Calculations on LaNi2P2 (I4/mmm) with r²SCAN (remark: doubtful: it relaxed to a cell whose proportions differ from the given one's by over 8%) yield an average volume per atom of 16.0 Å^3/atom. Experimentally, LaNi2P2 (I4/mmm) has a volume of 15.47 Å³/atom (diffraction). With r²SCAN, we obtain for LiAgGeO2 (P21/c) an average volume per atom of 13.3 Å^3/atom. With HSE06, we obtain for IrGe4 (iridium germanide) (P3121) an average volume per atom of 17.4 Å^3/atom. With r2SCAN+D3(BJ), we obtain for IrSnSe4 (iridium tin selenide) (C2/m) (+1.6% biaxial strain in the (100) plane) an average volume per atom of 23.6 Å^3/atom.